Er2CuGe4O12 [P-1]; DFT-r2SCAN; bulk-to-shear modulus ratio 2.24; longitudinal sound velocity 5.26 km s⁻¹; shear wave velocity 2.78 km s⁻¹; average sound speed v_avg 3.11 km s⁻¹; T_D 394 K; minimum lattice thermal conductivity 1.1 W m⁻¹ K⁻¹
ScRh2Zn [Fm-3m]; DFT-r2SCAN (remark: metallic, and in good metals electrons carry most of the heat); bulk-to-shear modulus ratio 2.41; longitudinal sound velocity 5.43 km s⁻¹; shear wave velocity 2.81 km s⁻¹; average sound speed v_avg 3.14 km s⁻¹; T_D 381 K; minimum lattice thermal conductivity 1.0 W m⁻¹ K⁻¹
LaRu4P12 [Im-3]; DFT-r2SCAN (remark: metallic, and in good metals electrons carry most of the heat); bulk-to-shear modulus ratio 1.57; longitudinal sound velocity 7.47 km s⁻¹; shear wave velocity 4.39 km s⁻¹; average sound speed v_avg 4.86 km s⁻¹; T_D 580 K; minimum lattice thermal conductivity 1.5 W m⁻¹ K⁻¹; vs lab value: Debye temperature 603 K (from the low-temperature heat capacity, on a polycrystal)
Ba5Sr7 [C2/m]; DFT-r2SCAN (remark: metallic, and in good metals electrons carry most of the heat); bulk-to-shear modulus ratio 1.72; longitudinal sound velocity 2.42 km s⁻¹; shear wave velocity 1.38 km s⁻¹; average sound speed v_avg 1.54 km s⁻¹; T_D 117 K; minimum lattice thermal conductivity 0.19 W m⁻¹ K⁻¹
Zn2Sn [Cmcm]; DFT-r2SCAN (remark: metallic, and in good metals electrons carry most of the heat); bulk-to-shear modulus ratio 2.99; longitudinal sound velocity 3.64 km s⁻¹; shear wave velocity 1.75 km s⁻¹; average sound speed v_avg 1.97 km s⁻¹; T_D 221 K; minimum lattice thermal conductivity 0.56 W m⁻¹ K⁻¹
ordered Cd0.2Zn0.8Se [P3m1]; DFT-r2SCAN; bulk-to-shear modulus ratio 2.44; longitudinal sound velocity 4.20 km s⁻¹; shear wave velocity 2.17 km s⁻¹; average sound speed v_avg 2.42 km s⁻¹; T_D 251 K; minimum lattice thermal conductivity 0.57 W m⁻¹ K⁻¹
La4InSn3 [Pmm2]; DFT-r2SCAN (remark: metallic, and in good metals electrons carry most of the heat); bulk-to-shear modulus ratio 1.91; longitudinal sound velocity 3.83 km s⁻¹; shear wave velocity 2.13 km s⁻¹; average sound speed v_avg 2.37 km s⁻¹; T_D 221 K; minimum lattice thermal conductivity 0.44 W m⁻¹ K⁻¹
Mo2FeB2 [P4/mbm]; DFT-r2SCAN (remark: metallic, and in good metals electrons carry most of the heat); bulk-to-shear modulus ratio 1.54; longitudinal sound velocity 7.95 km s⁻¹; shear wave velocity 4.69 km s⁻¹; average sound speed v_avg 5.19 km s⁻¹; T_D 706 K; minimum lattice thermal conductivity 2.0 W m⁻¹ K⁻¹
SrRu2Al9 [P6/mmm]; DFT-r2SCAN (remark: metallic, and in good metals electrons carry most of the heat); bulk-to-shear modulus ratio 1.97; longitudinal sound velocity 5.95 km s⁻¹; shear wave velocity 3.28 km s⁻¹; average sound speed v_avg 3.65 km s⁻¹; T_D 408 K; minimum lattice thermal conductivity 0.98 W m⁻¹ K⁻¹
Nb3SeIBr3Cl3 [P3m1]; r²SCAN+rVV10; bulk-to-shear modulus ratio 1.76; longitudinal sound velocity 3.20 km s⁻¹; shear wave velocity 1.82 km s⁻¹; average sound speed v_avg 2.02 km s⁻¹; T_D 204 K; minimum lattice thermal conductivity 0.44 W m⁻¹ K⁻¹
Mg2AgAu4In [R-3m]; DFT-r2SCAN (remark: metallic, and in good metals electrons carry most of the heat); bulk-to-shear modulus ratio 6.10; longitudinal sound velocity 3.22 km s⁻¹; shear wave velocity 1.18 km s⁻¹; average sound speed v_avg 1.34 km s⁻¹; T_D 152 K; minimum lattice thermal conductivity 0.45 W m⁻¹ K⁻¹
Ca2BiSb2 [Immm]; r²SCAN+rVV10 (remark: metallic, and in good metals electrons carry most of the heat); bulk-to-shear modulus ratio 2.22; longitudinal sound velocity 3.57 km s⁻¹; shear wave velocity 1.89 km s⁻¹; average sound speed v_avg 2.12 km s⁻¹; T_D 203 K; minimum lattice thermal conductivity 0.42 W m⁻¹ K⁻¹
HfTiCo2Cu2Al2 [P-4m2]; DFT-r2SCAN (remark: metallic, and in good metals electrons carry most of the heat); bulk-to-shear modulus ratio 1.81; longitudinal sound velocity 5.73 km s⁻¹; shear wave velocity 3.23 km s⁻¹; average sound speed v_avg 3.59 km s⁻¹; T_D 447 K; minimum lattice thermal conductivity 1.2 W m⁻¹ K⁻¹
Sc6Rh5Pt [Cmmm]; DFT-r2SCAN (remark: metallic, and in good metals electrons carry most of the heat); bulk-to-shear modulus ratio 3.25; longitudinal sound velocity 5.12 km s⁻¹; shear wave velocity 2.39 km s⁻¹; average sound speed v_avg 2.69 km s⁻¹; T_D 313 K; minimum lattice thermal conductivity 0.84 W m⁻¹ K⁻¹
YVO3 [C2/c]; r²SCAN+U; bulk-to-shear modulus ratio 2.60; longitudinal sound velocity 7.12 km s⁻¹; shear wave velocity 3.59 km s⁻¹; average sound speed v_avg 4.02 km s⁻¹; T_D 532 K; minimum lattice thermal conductivity 1.6 W m⁻¹ K⁻¹
C4H4N4O2Zn [P2_1/c]; r²SCAN+rVV10; bulk-to-shear modulus ratio 1.85; longitudinal sound velocity 3.74 km s⁻¹; shear wave velocity 2.10 km s⁻¹; average sound speed v_avg 2.33 km s⁻¹; T_D 325 K; minimum lattice thermal conductivity 0.96 W m⁻¹ K⁻¹
Zr3Zn3O [Fd-3m]; DFT-r2SCAN (remark: metallic, and in good metals electrons carry most of the heat); bulk-to-shear modulus ratio 1.69; longitudinal sound velocity 5.72 km s⁻¹; shear wave velocity 3.29 km s⁻¹; average sound speed v_avg 3.65 km s⁻¹; T_D 434 K; minimum lattice thermal conductivity 1.1 W m⁻¹ K⁻¹
Au2InAsSe4 [P1]; r²SCAN+rVV10; bulk-to-shear modulus ratio 2.20; longitudinal sound velocity 2.30 km s⁻¹; shear wave velocity 1.23 km s⁻¹; average sound speed v_avg 1.37 km s⁻¹; T_D 139 K; minimum lattice thermal conductivity 0.31 W m⁻¹ K⁻¹
Ni21Zn2B20 [I4/mmm]; DFT-r2SCAN (remark: metallic, and in good metals electrons carry most of the heat); bulk-to-shear modulus ratio 2.50; longitudinal sound velocity 7.33 km s⁻¹; shear wave velocity 3.75 km s⁻¹; average sound speed v_avg 4.20 km s⁻¹; T_D 615 K; minimum lattice thermal conductivity 2.0 W m⁻¹ K⁻¹
Ba2SiS4 [Pnma]; r²SCAN+rVV10; bulk-to-shear modulus ratio 2.24; longitudinal sound velocity 4.12 km s⁻¹; shear wave velocity 2.18 km s⁻¹; average sound speed v_avg 2.44 km s⁻¹; T_D 245 K; minimum lattice thermal conductivity 0.54 W m⁻¹ K⁻¹
FeAlSi [I4mm]; DFT-r2SCAN (remark: metallic, and in good metals electrons carry most of the heat); bulk-to-shear modulus ratio 1.57; longitudinal sound velocity 7.73 km s⁻¹; shear wave velocity 4.54 km s⁻¹; average sound speed v_avg 5.03 km s⁻¹; T_D 653 K; minimum lattice thermal conductivity 1.8 W m⁻¹ K⁻¹
Y3Sb2Te [Immm]; r²SCAN+rVV10 (remark: metallic, and in good metals electrons carry most of the heat); bulk-to-shear modulus ratio 1.62; longitudinal sound velocity 4.50 km s⁻¹; shear wave velocity 2.62 km s⁻¹; average sound speed v_avg 2.90 km s⁻¹; T_D 280 K; minimum lattice thermal conductivity 0.57 W m⁻¹ K⁻¹
BaAg2F4 [I41/a]; DFT-r2SCAN; bulk-to-shear modulus ratio 4.33; longitudinal sound velocity 3.03 km s⁻¹; shear wave velocity 1.27 km s⁻¹; average sound speed v_avg 1.44 km s⁻¹; T_D 165 K; minimum lattice thermal conductivity 0.46 W m⁻¹ K⁻¹
LaAgAs2 [Pbcm]; DFT-r2SCAN (remark: metallic, and in good metals electrons carry most of the heat); bulk-to-shear modulus ratio 1.75; longitudinal sound velocity 4.23 km s⁻¹; shear wave velocity 2.41 km s⁻¹; average sound speed v_avg 2.68 km s⁻¹; T_D 280 K; minimum lattice thermal conductivity 0.62 W m⁻¹ K⁻¹
C11H6ClMnO4S [P-1]; r²SCAN+rVV10; bulk-to-shear modulus ratio 1.95; longitudinal sound velocity 3.24 km s⁻¹; shear wave velocity 1.79 km s⁻¹; average sound speed v_avg 1.99 km s⁻¹; T_D 257 K; minimum lattice thermal conductivity 0.71 W m⁻¹ K⁻¹
Zr2CuN [Cmcm]; DFT-r2SCAN (remark: metallic, and in good metals electrons carry most of the heat); bulk-to-shear modulus ratio 2.19; longitudinal sound velocity 6.08 km s⁻¹; shear wave velocity 3.24 km s⁻¹; average sound speed v_avg 3.62 km s⁻¹; T_D 437 K; minimum lattice thermal conductivity 1.2 W m⁻¹ K⁻¹
Fe2CoInN [P4/mmm]; DFT-r2SCAN (remark: metallic, and in good metals electrons carry most of the heat); bulk-to-shear modulus ratio 2.14; longitudinal sound velocity 5.93 km s⁻¹; shear wave velocity 3.18 km s⁻¹; average sound speed v_avg 3.55 km s⁻¹; T_D 467 K; minimum lattice thermal conductivity 1.3 W m⁻¹ K⁻¹
Ca3TiTa3N8 [R-3m]; DFT-r2SCAN (remark: metallic, and in good metals electrons carry most of the heat); bulk-to-shear modulus ratio 1.36; longitudinal sound velocity 7.17 km s⁻¹; shear wave velocity 4.37 km s⁻¹; average sound speed v_avg 4.82 km s⁻¹; T_D 619 K; minimum lattice thermal conductivity 1.6 W m⁻¹ K⁻¹
La2CoRh4P3 [P-4m2]; DFT-r2SCAN (remark: metallic, and in good metals electrons carry most of the heat); bulk-to-shear modulus ratio 2.47; longitudinal sound velocity 5.47 km s⁻¹; shear wave velocity 2.81 km s⁻¹; average sound speed v_avg 3.14 km s⁻¹; T_D 364 K; minimum lattice thermal conductivity 0.94 W m⁻¹ K⁻¹
MgVPd6 [P4/mmm]; DFT-r2SCAN (remark: metallic, and in good metals electrons carry most of the heat); bulk-to-shear modulus ratio 2.57; longitudinal sound velocity 4.94 km s⁻¹; shear wave velocity 2.50 km s⁻¹; average sound speed v_avg 2.80 km s⁻¹; T_D 340 K; minimum lattice thermal conductivity 0.92 W m⁻¹ K⁻¹
AgSnGeS4 [Imma]; DFT-r2SCAN (remark: metallic, and in good metals electrons carry most of the heat); bulk-to-shear modulus ratio 4.66; longitudinal sound velocity 4.30 km s⁻¹; shear wave velocity 1.76 km s⁻¹; average sound speed v_avg 1.99 km s⁻¹; T_D 212 K; minimum lattice thermal conductivity 0.56 W m⁻¹ K⁻¹
Ca2Ru5Ga9 [I4/mmm]; DFT-r2SCAN (remark: metallic, and in good metals electrons carry most of the heat); bulk-to-shear modulus ratio 1.79; longitudinal sound velocity 5.46 km s⁻¹; shear wave velocity 3.09 km s⁻¹; average sound speed v_avg 3.43 km s⁻¹; T_D 408 K; minimum lattice thermal conductivity 1.0 W m⁻¹ K⁻¹